ordered CdGeTe1.5Se0.5 (R3m, #160); r2SCAN+rVV10; net spin moment 0.0 Bohr magnetons per atom
GeS (germanium monosulfide) (P3m1, #156); r2SCAN+rVV10; electron DOS mass mde 0.75 m_e; 300 K effective density of conduction-band states NC 1.6e+19 per cm³; energy separation to the next conduction band 2.76 eV; effective hole mass 0.56 m_e; hole density-of-states effective mass 1.7 m_e; effective DOS Nv (T = 300 K) 5.5e+19 per cm³; vs experiment: GeS (orthorhombic layered, Pnma): hole mass = 2.44 m_e (along c, 77 K, ARPES)
B2 WMo (Pm-3m), (111) surface; DFT-r2SCAN; surface energy 3.5 J/m^2
CsP3O8 (P-3, #147); DFT-r2SCAN; V/N 14 Å³/atom
SrCuZn2Ga (Imm2, #44); DFT-PBEsol; minimum optical phonon frequency ω_min at the Γ point (imaginary modes negative) 78.43 cm-1
Ho2Sc3Se6 (C2/m, #12); r2SCAN with the coupling to phonons; electronic heat capacity coefficient γel (r2SCAN functional) 17.15 mJ/(mol K²)
Tm3PbB (Pm-3m); PET-OMat-S (machine-learned potential); B0 66 GPa
PdF2-type nickel(II) fluoride (Pa-3, #205); r2SCAN+U; electron band mass 11.00 m_e
CaLaGa4 (Immm, #71); DFT-r2SCAN; mean Ca Bader volume 15.5 Å3; mean La Bader volume 24.0 Å3; mean Ga Bader volume 25.4 Å3
Mn8H5 (P-4m2, #115); DFT-HSE06; calculated VBM–CBM gap 0.0 eV
ordered Ba0.5Ca0.5PtAs (P-3m1, #164); DFT-r2SCAN; unscreened plasma frequency 4.79 eV; rms Fermi velocity ⟨v_F²⟩^(1/2) 5.74 ×10⁵ m/s; product of resistivity and mean free path 14.9 ×10⁻¹⁶ Ω m²; lowest plasma frequency ωp 1.81 eV; plasma frequency along the direction where it is highest 5.72 eV; figure of merit ρλ along the optimal transport axis 11.2 ×10⁻¹⁶ Ω m²
CsK4CuAs2 (P63/mmc, #194); r2SCAN+rVV10; minimum copper–arsenic bond distance d_min 2.32 angstrom; minimum potassium–arsenic bond distance d_min 3.26 angstrom; minimum cesium–copper bond distance d_min 3.34 angstrom
ordered NaBr0.75I0.25 (Pm-3m, #221); SG4; hole effective mass (harmonic mean over directions) 0.905 m_e; G_Hill 10.53 GPa; E_VRH 26.48 GPa; c11 39.07 GPa; c12 7.80 GPa; c44 8.04 GPa
Au3ScO6 (P-1, #2); DFT-r2SCAN; energy offset between the first and second valence bands 0.40 eV
CsNa2Li4B7O14 (P-1, #2); DFT-r2SCAN; cesium electric field gradient (Vzz) -7.35 ×10²¹ V/m²; asymmetry parameter of the electric field gradient at Cs 0.97; absolute value of the nuclear quadrupole coupling constant of cesium 0.610 MHz; highest pure quadrupole resonance frequency of cesium 0.117 MHz
C11H11NOS2 (P-1, #2); r2SCAN+rVV10; C24 -1.6 GPa; C25 -1.2 GPa; C26 -1.4 GPa; C34 -2.6 GPa; C35 -1.3 GPa; C36 0.9 GPa
Rb2Li2NpSe4 (C2/m); r2SCAN+rVV10; E_hull 0.0 meV atom⁻¹; cohesive energy 3.86 eV atom⁻¹; density 5.02 g/cm^3; ΔHf (incl. SOC) -1.568 eV atom⁻¹
ZrO2 (P42/nmc), interstitial Cr; r2SCAN with HSE06 band edges (remark: further charges may be stable); unpaired-electron count n_unp at a net charge of +6 0.00; unpaired-electron count n_unp at a net charge of +5 3; unpaired-electron count n_unp at a net charge of +4 2; unpaired-electron count n_unp at a net charge of +3 3; unpaired-electron count n_unp at a net charge of +1 1; unpaired-electron count n_unp at a net charge of 0 0.00
CaMg2As2 (P-3m1, #164); DFT-r2SCAN; density 3.40 g/cm^3; E_compound − E_competing phases -107 meV atom⁻¹; cohesive energy 3.39 eV atom⁻¹; vs experiment: density = 3.4 g/cm³ (Al2CaSi2 type, X-ray density)
ordered BeGe0.5Si0.5As2 (I-4, #82), Ge_Si center, growth conditions most conducive to defect formation; r2SCAN with HSE06 band edges; formation energy (charge 0, Fermi level at VBM) 0.01 eV
NiReAsO7 (P-3), (0001) surface; HSE06, as a correction to r2SCAN+U+rVV10; surface HSE06 ionisation potential (IP) 9.93 eV; surface hybrid-functional (HSE06) electron affinity at the most stable facet 5.33 eV
BaPdZnAl (R3m); DFT-r2SCAN; perceptual lightness L* 81; CIE a* -5; b* 15; C* 16
CrSiF6 (P-1); r2SCAN+U; hole eff. mass (13° from [01−1]) 14 m_e
ScRu6P4 (P-6m2); DFT-r2SCAN; perceptual lightness L* 78; CIE a* 0.00; b* -1; C* 1
TiPtZn (P-3m1, #164); DFT-r2SCAN; electronic density of states at the Fermi level N(EF) 0.30 per eV per atom
Ag5Mg3F12 (P-62m, #189); DFT-HSE06; maximum magnitude of the atomic-sphere moment μ(Ag) 0.14 μB
CdAsBr (P21/m); r2SCAN + spin-orbit coupling; spin splitting ΔEVB 0.00 meV; coefficient α of the SOC-induced valence-band spin splitting 0.00 eV Å; spin-orbit-induced spin splitting in the conduction band 0.00 meV; conduction-band spin-splitting constant α 0.00 eV Å
(10-13) CaAs2O6 surface (P63/mcm, #193); DFT-r2SCAN; surface energy 1.0 J/m^2
MgMnTi2O6 (R3, #146); r2SCAN+U shifted to the HSE06 gap; static index of refraction (electronic only) 2.16; electronic part of the relative permittivity (εel) 4.68; refractive index at 589 nm 2.25; double refraction at long wavelengths 0.141; Δn at 589 nm 0.158; constringence 18
Fe2RhIr9 (P4/mmm); r2SCAN + spin-orbit coupling; magnetocrystalline anisotropy constant 4.41 MJ/m³; E_MAE 2.3 meV per magnetic atom
Y3CoBi (P21/m, #11); r2SCAN+rVV10; E_f -0.5 eV atom⁻¹
Ba2In2SnN4 (C2/m, #12); DFT-r2SCAN; density 5.58 g/cm^3; E_compound − E_competing phases 92 meV atom⁻¹; cohesive energy 3.88 eV atom⁻¹; electronic DOS g(EF) 0.29 per eV per atom